First-principles data

r2SCAN+rVV10 predicts that SrPdAgSb$_{2}$ (space group I$\bar{4}$m2) has an energy above the convex hull of 68 meV per atom, an E$_{coh}$ per atom of 3.66 eV per atom, a total DOS at the Fermi energy of 0.24 per eV per atom, a γ$_{band}$ of 2.85 mJ/(mol K²), a D$_{calc}$ of 7.40 g/cc and a DFT+SOC formation energy of -0.624 eV per atom.

r2SCAN gives Sc$_{5}$MgSn$_{3}$ (space group P6$_{3}$/mcm) an energy above the convex hull of 60 meV per atom, an E$_{coh}$ per atom of 4.12 eV per atom, a total DOS at the Fermi energy of 0.60 per eV per atom, a γ$_{band}$ of 12.78 mJ/(mol K²), a D$_{calc}$ of 4.96 g/cc and a DFT+SOC formation energy of -0.610 eV per atom.

PBEsol+DMFT gives Rh$_{2}$Ni$_{3}$(0001) surface (space group R$\bar{3}$m) (10.3 Å thick) an electronic specific-heat coefficient γ of 48.065 mJ/(mol K²).

r2SCAN predicts that Zr$_{4}$AuZn (space group P4/mmm) has an energy above the convex hull of 27 meV per atom, an E$_{coh}$ per atom of 4.94 eV per atom, a total DOS at the Fermi energy of 0.79 per eV per atom, a γ$_{band}$ of 11.16 mJ/(mol K²), a D$_{calc}$ of 8.38 g/cc and a DFT+SOC formation energy of -0.341 eV per atom.

PBEsol+DMFT predicts that MgLuNi$_{2}$P$_{2}$ (space group P$\bar{3}$m1) (lattice parameters set to MgLaNi$_{2}$P$_{2}$ values) has an electronic specific-heat coefficient γ of 12.606 mJ/(mol K²).

PBEsol+DMFT at 600 K with a fixed double counting gives Co$_{2}$VSi (space group Fm$\bar{3}$m) a percentage of magnetic-ion-derived states at the poorer edge of the DMFT gap E$_{g}$, reported as 0 if E$_{g}$ is zero or set by a wide band of 0.00 % and an electronic heat capacity coefficient by DMFT of 39.6 mJ/(mol K²).

PBEsol+DMFT predicts that La$_{2}$PdZnAs$_{2}$O$_{2}$ (space group P$\bar{4}$m2) has an electronic specific-heat coefficient γ of 10.088 mJ/(mol K²).

Experiment gives Li2SO4 (P21/c) a heat capacity of 118 J/(mol K) (298.15 K, evaluated compilation). r2SCAN predicts that β-Li2SO4 (space group P21/c) has a molar heat capacity at constant volume at 50 K of 18.2 J/(mol K), a molar heat capacity at constant volume at 100 K of 42.7 J/(mol K), a molar heat capacity at constant volume at 200 K of 84.0 J/(mol K), a molar heat capacity at constant volume at 298 K of 111.3 J/(mol K), a molar heat capacity at constant volume at 600 K of 149.8 J/(mol K) and a molar heat capacity at constant volume at 1000 K of 164.5 J/(mol K).

r2SCAN gives Sr12Au6Sn (space group Im-3) an energy above the convex hull of 63 meV per atom, an E$_{coh}$ per atom of 2.99 eV per atom, a total DOS at the Fermi energy of 0.74 per eV per atom, a γ$_{band}$ of 33.1 mJ/(mol K²), a D$_{calc}$ of 5.76 g/cc and a DFT+SOC formation energy of -0.608 eV per atom.

r2SCAN gives V$_{2}$Ni$_{9}$Rh (space group P4/mmm) an energy above the convex hull of 76 meV per atom, an E$_{coh}$ per atom of 4.82 eV per atom, a total DOS at the Fermi energy of 0.65 per eV per atom, a γ$_{band}$ of 18.5 mJ/(mol K²) and a D$_{calc}$ of 9.18 g/cc.

r2SCAN, quasi-harmonic to first order, at constant pressure, with the electrons' part, if any gives La$_{6}$MoO$_{12}$ (space group R$\bar{3}$) a C$_{p}$(300 K) from r2SCAN of 403 J/(mol K).

r2SCAN+rVV10 predicts that LaIn$_{2}$Bi$_{2}$ (space group Cmcm) has an energy above the convex hull of 23 meV per atom, an E$_{coh}$ per atom of 3.44 eV per atom, a total DOS at the Fermi energy of 0.40 per eV per atom, a γ$_{band}$ of 4.75 mJ/(mol K²), a D$_{calc}$ of 8.85 g/cc and a DFT+SOC formation energy of -0.518 eV per atom.